Q: What does r2SCAN meta-GGA give for YSeF (space group P4/nmm)?
A: The lowest optical phonon at the zone centre (negative if imaginary) is 98.42 cm⁻¹, the mean electronic relative permittivity is 6.143 and the long-wavelength refractive index (mean over directions) is 2.478.

Q: What does r2SCAN meta-GGA give for Ti₂Pt₃AuAl₁₄ (space group P4mm)?
A: The density is 6.25 g/cm³, the energy above competing phases is 23 meV/atom, the cohesive energy is 4.67 eV/atom and the states at Fermi level is 0.31 per eV per atom.

Task: estimate the r2SCAN meta-GGA result for CuPtPSe₂ (space group Cmc2₁).
Answer: interband ε2 (3 eV) 12 and interband ε2 (5 eV) 7.2

Q: What does DFT (PBEsol) give for Co3Ni5 (space group P4/mmm)?
A: The net magnetic moment is 1.0 μB per atom.

Task: estimate the r2SCAN meta-GGA result for Cs₃H₂I (space group P-3m1).
Answer: static dielectric constant 8

Q: What does PBEsol+DMFT give for Ca₂Mn₂P₂N (010) (space group C2/m) (film 9.2 angstroms in thickness)?
A: The largest lasting moment of a d shell in the paramagnet is 2.448 μB and the largest instantaneous moment of a d shell is 2.904 μB.

Q: What does r2SCAN meta-GGA give for CuAu₃ (space group P4/mmm)?
A: The shear modulus is 23.5 GPa, the Young's modulus is 67.2 GPa, the Poisson ratio is 0.43, the density is 16.9 g/cm³, the hydrostatic bulk modulus is 154 GPa and the universal anisotropy index is 1.3.

Q: What does r2SCAN meta-GGA give for PbPdO₂ (space group Imma)?
A: The formation energy is -0.9 eV per atom.

Q: What does r2SCAN meta-GGA give for EuPd(IO₃)₄ (space group P1)?
A: The formation energy is -0.7 eV per atom.

Q: What does r2SCAN meta-GGA give for TiNiPt₂ (space group P4/mmm)?
A: The absorption of a small sphere in water (400 to 700 nm) is 6.2 μm²/μm³ and the absorption of a small sphere in water (700 to 1350 nm) is 2.1 μm²/μm³.

Task: estimate the r2SCAN meta-GGA result for FeRh₃ (space group P6₃/mmc).
Answer: bulk modulus 243 GPa

Q: What does r2SCAN meta-GGA give for BaGa₄O₇ (space group Pmn2₁)?
A: The strongest infrared line is 718 cm-1, the strongest infrared line's intensity is 820 km/mol, the total infrared intensity is 6415 km/mol and the highest polar longitudinal frequency is 797 cm-1.

Q: What does a hybrid's calculation of manganese's light (HSE06 ΔSCF on r2SCAN+U's structure, scaled to measurement) give for ZnSe?
A: The energy of Mn²⁺'s emission is 2.153 eV.

Task: estimate the r2SCAN with spin–orbit coupling result for free holes in weberite-type Na₂ZnAlF₇.
Answer: highest power factor over relaxation time (300 K) 9.7 ×10¹⁰ W/(m K² s), highest power factor over relaxation time (600 K) 17 ×10¹⁰ W/(m K² s) and highest power factor over relaxation time (900 K) 19 ×10¹⁰ W/(m K² s)

Q: What does r2SCAN meta-GGA give for NbO(PO₄) (space group P4/n)?
A: The elastic constant (C11) is 212 GPa, the elastic constant (C12) is -36.2 GPa, the elastic constant (C13) is 23.8 GPa, the elastic constant (C33) is 105 GPa, the elastic constant (C44) is 42.7 GPa and the elastic constant (C66) is 63.2 GPa.

Q: What does revM06 give for CsLaTl2I6 (space group R3) (on the lattice of RbLaTl2I6) (remark: doubtful: it relaxed to a cell whose proportions differ from the given one's by over 8%)?
A: The theoretical smallest direct gap is 5.562 eV.